Calculated properties

Calculations on Co<sub>2</sub>Si(100)/KHgF<sub>3</sub>(100) with r2SCAN+rVV10 (remark: this method failed a lab check: work of separation) yield a work of separation of 2.83 J m⁻².

Calculations on Zr4AlSi (P4/mcc) with DFT-r2SCAN yield a free-carrier plasma energy without interband screening of 3.41 eV, a smallest eigenvalue of the unscreened plasma frequency tensor of 3.08 eV, a lowest plasmon energy ħω_pl of 16.89 eV, a solar-weighted absorptance of an optically thick sample of 44 %, a T<sub>lum</sub> (film thickness 10 nm) of 25 % and a spectral width of the hyperbolic regime of 0.00 eV.

With r2SCAN+rVV10 with HSE06 band edges, we obtain for interstitial H in Ba2SrAs4 (Fdd2) (remark: further charges may be stable) a trap level E<sub>t</sub> − E<sub>v</sub> (+/−) of 0.74 eV and a trap depth E<sub>c</sub> − E<sub>t</sub> (+/−) of 0.44 eV.

Calculations on ZnCuIrRu (F-43m) with v2-sregTM yield an average electron speed at the Fermi level of 2.232 10⁵ m/s.

With DFT-PBEsol, we obtain for the Ni<sub>5</sub>Pd(10-10) surface (P-62m) (film thickness 11.3 Å) a DOS near E<sub>F</sub> (about ±0.2 eV) of 1.806 states/eV per atom, a spin polarization near the Fermi level of -84.36 % and a maximum atom-resolved spin moment of 0.790 μB.

Calculations on V<sub>4</sub>SrK<sub>2</sub>O<sub>12</sub> (P4/nbm) with DFT-r2SCAN yield an electron band mass of 13.00 mₑ.

Measurements on SiS2 (I-42d) at ambient pressure find a volume of 21.34 Å³/atom (diffraction). Calculations on tetragonal SiS2 (I-42d) (at 3 GPa) with DFT-PBEsol yield an atomic volume of 19.7 Å^3/atom.

With r2SCAN with HSE06 band edges, we obtain for Li<sub>Mg</sub> in magnesite (MgCO<sub>3</sub>) (remark: further charges may be stable) a number of unpaired electrons in the 0 charge state of 1 and a number of unpaired electrons in the -1 charge state of 0.00.

With r2SCAN+rVV10, we obtain for TlIn5Cl6 (C2/m) an atomic volume of 30.1 Å^3/atom.

Calculations on Li<sub>Ca</sub> in PbCaF<sub>6</sub> (Fm-3m) (in equilibrium with the host's decomposition products) with r2SCAN with HSE06 band edges (remark: further charges may be stable) yield a defect formation energy at the valence band maximum (q = 0) of 1.71 eV and a defect formation energy at the valence band maximum (q = -1) of 4.45 eV.

With HSE06 with spin–orbit coupling, we obtain for positive charge carriers (holes) in AlMg<sub>2</sub>SbO<sub>6</sub> (R3) a maximum power factor divided by relaxation time at 300 K of 19 ×10¹⁰ W/(m K² s), a maximum power factor divided by relaxation time at 600 K of 39 ×10¹⁰ W/(m K² s) and a maximum power factor divided by relaxation time at 900 K of 47 ×10¹⁰ W/(m K² s).

Calculations on the 99Ru Mössbauer spectrum of SrRuRhB2 (I-4m2) with DFT-r2SCAN yield a Ru Mössbauer isomer shift with respect to ruthenium metal of -0.16 mm/s, a Mössbauer quadrupole coupling of ruthenium of 0.99 mm/s, a zz component of the Ru electric-field-gradient tensor in its principal axis system of 12.8 ×10²¹ V/m² and a Ru-site field-gradient asymmetry parameter of 0.00.

Calculations on Im-3m Nb(110) on Pm-3m YPt3(110) with r2SCAN+rVV10 yield a work of separation of 5.05 J m⁻², a shortest interfacial contact distance of 2.60 Å and a work function difference (film minus the substrate) of -0.26 eV.

With r2SCAN+rVV10, we obtain for AsTe (P-1) (temp. 300 K) a 50% quantile of the κ<sub>L</sub>-weighted phonon frequency distribution for a 100 nm grain size of 31 1/cm and a 90% quantile of the κ<sub>L</sub>-weighted phonon frequency distribution for a 100 nm grain size of 72 1/cm.

With DFT-r2SCAN, we obtain for Ba2LaPdO6 (Fm-3m) (remark: metallic, and in good metals electrons carry most of the heat) a Pugh's ratio B/G of 2.72, a P-wave velocity V<sub>P</sub> of 5.41 km s⁻¹, a shear wave velocity of 2.69 km s⁻¹, an average elastic wave velocity v<sub>m</sub> of 3.01 km s⁻¹, a θ<sub>D</sub> of 359 K and a minimum lattice thermal conductivity of 0.96 W/m·K.

With r2SCAN with spin–orbit coupling, we obtain for positive charge carriers (holes) in Li<sub>3</sub>B<sub>7</sub>O<sub>12</sub> (P-1) (remark: The holes are so heavy that they may hop rather than move in bands, which the calculation assumes) a Seebeck coefficient at 300 K and a carrier concentration of 1e+18 cm⁻³ of 714 μV K⁻¹, a Seebeck coefficient at 300 K and a carrier concentration of 1e+19 cm⁻³ of 516 μV K⁻¹, a Seebeck coefficient at 300 K and a carrier concentration of 1e+20 cm⁻³ of 318 μV K⁻¹ and a Seebeck coefficient at 300 K and a carrier concentration of 1e+21 cm⁻³ of 114 μV K⁻¹.

Calculations on InMnBa<sub>2</sub>Se<sub>5</sub> (Cmc2<sub>1</sub>) with r2SCAN+rVV10 yield a fractional change in magnetic moment per fractional change in volume of 0.15 and a bulk modulus −V(∂P/∂V) of 40.0 GPa.

Calculations on NaCaB5O9 (P21/c) with DFT-r2SCAN yield an average Bader volume of Na of 8.4 Å³, an average Bader volume of Ca of 12.7 Å³, an average Bader volume of B of 1.4 Å³ and an average Bader volume of O of 15.1 Å³.

Calculations on VNi<sub>3</sub> in contact with H-terminated diamond(111) with DFT-r2SCAN yield an interfacial energy γ of 1.33 J m⁻².

Calculations on ordered Sr<sub>0.5</sub>Ca<sub>0.5</sub>Ag (P4/mmm) with DFT-r2SCAN yield a reflectivity (450 nm) of 52 %, a reflectivity (550 nm) of 55 %, a reflectivity (633 nm) of 45 % and a reflectivity (650 nm) of 46 %.

With r2SCAN with HSE06 band edges, we obtain for S<sub>P</sub> in Na<sub>2</sub>Ge<sub>3</sub>P<sub>3</sub> (C2/m) (Wyckoff position 4i (0.25, 0, 0.8), at the chemical potential limit that most favours the defect) (remark: further charges may be stable) a defect formation energy with E<sub>F</sub> halfway between the VBM and CBM of 1.10 eV.

Calculations on Nb<sub>3</sub>TaC<sub>2</sub>N<sub>2</sub> (P3m1) with DFT-r2SCAN yield a DOS near E<sub>F</sub> (about ±0.2 eV) of 0.491 states/eV per atom.

Calculations on the LaN(100)/Ta<sub>3</sub>N<sub>5</sub>(110) heterojunction with r2SCAN+rVV10 with HSE06 band edges yield a valence band offset ΔE<sub>v</sub> (positive if lower in the substrate) of 0.28 eV and a conduction band offset ΔE<sub>c</sub> (positive if lower in the substrate) of -1.32 eV.

With r2SCAN with HSE06 band edges, we obtain for In in contact with CdSe(0001) (remark: this method failed a lab check: a barrier's change between two contacts on one III–V crystal; this method failed a lab check: a barrier's change between two nitrides or other such compounds on Si or Ge) an n-type SBH of -0.09 eV and a p-type SBH of 1.50 eV.

With DFT-r2SCAN, we obtain for CdAgLaSb<sub>2</sub> (P3m1) a wavenumber of the lowest-lying optical phonon at the Brillouin zone centre (negative if imaginary) of 42.59 1/cm.

With r2SCAN+U, we obtain for MoSrSiO<sub>5</sub> (C2/c) a calculated derivative of the smallest direct gap with respect to ln V of 0.33 eV, a fractional change in magnetic moment per fractional change in volume of 0.18 and a bulk modulus −V(∂P/∂V) of 129 GPa.

Calculations on H<sub>i</sub> in Bi<sub>2</sub>NdO<sub>4</sub>Br (P4/mmm) (at the allowed chemical potentials that minimize its formation energy) with r2SCAN with HSE06 band edges yield a defect formation energy with E<sub>F</sub> halfway between the VBM and CBM of -0.05 eV.

With DFT-r2SCAN, we obtain for CuPd<sub>5</sub>Ti<sub>2</sub> (I4/mmm) an enthalpy of formation of -0.52 eV atom⁻¹.

Calculations on ScTa<sub>2</sub>P<sub>6</sub>O<sub>21</sub> (P2<sub>1</sub>/c) with DFT-r2SCAN yield an electron occupation of the 3d subshell per scandium atom of 1.1, an occupied Sc 3d band center relative to the Fermi level of -7.45 eV, an electron occupation of the 5d subshell per tantalum atom of 2.2, an occupied Ta 5d band center relative to the Fermi level of -7.32 eV, an electron occupation of the 3p subshell per phosphorus atom of 0.9 and an occupied P 3p band center relative to the Fermi level of -9.20 eV.

With DFT-r2SCAN, we obtain for PtNiFe<sub>2</sub> (Pmmm) a L* (CIELAB colour) of 83, a CIE 1976 a* coordinate of -2, a yellowness (b*) of 3 and a C* of 4.

Calculations on La3Te4 (I-43d) with r2SCAN+rVV10, corrected for spin-orbit coupling yield a calculated band gap of 0.00 eV.

Calculations on the 155Gd Mössbauer spectrum of W<sub>4</sub>Gd<sub>2</sub>O<sub>15</sub> (P-1) with DFT-r2SCAN yield an average isomer shift relative to the SmPd<sub>3</sub> source of 0.59 mm/s.